Pd8Ge2Sb [C2/m, #12] | DFT-r2SCAN | unscreened plasma energy of free electrons 4.82 eV | least unscreened plasma energy over polarisations 4.02 eV | plasmonic quality −ε1/ε2 at 633 nm 0.23 | sunlight absorbed by an opaque piece 39 % | daylight through a 10 nm film 28 % | width of hyperbolic range 0.00 eV
LiIr2AgO6 [R3, #146], +2% [11-20] uniaxial strain | DFT-r2SCAN | computed band gap 0.00 eV
Al2In4SbPAs4 [Cm] | DFT-HSE06 | mean electron mass 0.07 electron masses
HfZrSTeSe2 [Pm, #6], -2.25% (100) biaxial strain | SCAN+rVV10 | computed band gap 0.00 eV
Cs2RbTlF4 [P2/m, #10] | DFT-r2SCAN | electron mass (at 13° from [101]) 0.43 m_e | electron mass (along b) 0.66 m_e | electron mass (at 14° from [10−1]) 1.4 m_e
Ca2Pt2Zn [Immm, #71] | DFT-r2SCAN | volume 20.9 Å³ per atom
Rb5NaSOTe [P4mm, #99] | SevenNet-l3i5 (machine-learned potential) | energy of formation -0.98 eV per atom
K2HgSnTe4 [I-42m, #121] | r²SCAN+rVV10 | energy above hull 0.0 meV/atom | cohesive energy 2.70 eV/atom | density 5.58 g/cm³ | formation energy with spin-orbit coupling -0.693 eV/atom
IrAg2Zn8 [Immm] | DFT-HSE06 | density of states within about 0.4 eV of the Fermi level 0.212 states/eV per atom
Sr5As4 [Cmce, #64] | r²SCAN+rVV10 (remark: without LO-TO splitting) | top optical phonon 221 cm⁻¹
wurtzite AlN | PET-OMAD-S (machine-learned potential) | bulk modulus 193 GPa [experimental value: bulk modulus 210 GPa (wurtzite, derived from measured elastic constants)]
Mo0.75W0.25Te2/HfSe2 van der Waals heterostructure | r²SCAN+rVV10 | binding energy 15.48 meV/Å² | spacing 3.676 Å | interface dipole -0.125 eV
cubic SrHg (110) on top of orthorhombic AlGaN2 (100) [wurtzite (11-20)] | r²SCAN+rVV10 | shortest distance across 2.52 Å | interface dipole -1.25 eV
CsNO2 [P3121, #152], Na on the Cs site (Na_{Cs}), in equilibrium with the competing phases the host would decompose into | r²SCAN with HSE06 band edges | formation energy with Fermi level in mid gap 1.05 eV
Pb2CdSnTe4 [Cmmm, #65] | PET-MAD-S 1.6 (machine-learned potential) (remark: without LO-TO splitting) | top optical phonon 120 cm⁻¹
Si2(CN2)N2 [Aea2], N on Si's site, in equilibrium with the phases into which the crystal would decompose | r²SCAN with HSE06 band edges | formation energy with Fermi level at valence band top (charge +1) 5.34 eV | formation energy with Fermi level at valence band top (charge 0) 6.95 eV | formation energy with Fermi level at valence band top (charge -1) 9.39 eV | formation energy with Fermi level at valence band top (charge -2) 12.50 eV | formation energy with Fermi level at valence band top (charge -3) 16.83 eV
ordered In0.5Al0.5Se [Cm, #8] | r²SCAN+rVV10 shifted to the HSE06 gap | refractive index at 589 nm (at 19° from a) 3.28 | refractive index at 589 nm (at 10° from c) 3.23 | refractive index at 589 nm (along b) 3.29
tetragonal AgInSe2 (103)/chalcopyrite CuAlTe2 (103) heterojunction, coincidence cell 2 | DFT-HSE06 (remark: not checked against measurements) | valence offset (film less substrate) -0.58 eV | conduction offset (film less substrate) -1.80 eV
TiNbMoZn [P4mm, #99] | DFT (LDA) | energy of formation -0.17 eV per atom
C6I2F4 [P21/c, #14] | r²SCAN+rVV10 | mean electron mass 1.10 electron masses
Cs2VI5 [Fmm2] | r²SCAN+U+rVV10 | computed band gap 1.07 eV
Li2SrAl2O2N2 [P42/m] | PBEsol ΔSCF, scaled to measurement | estimated energy of Ce³⁺'s lowest 4f-5d absorption 2.56 eV
Zn4SSeTe2 [I-42m] | DFT-HSE06 | computed band gap 1.95 eV
KHTe2O6F2 [P1, #1] | r²SCAN+rVV10 | hole self-trapping energy 1.41 eV | depth of the self-trapped hole's level 2.95 eV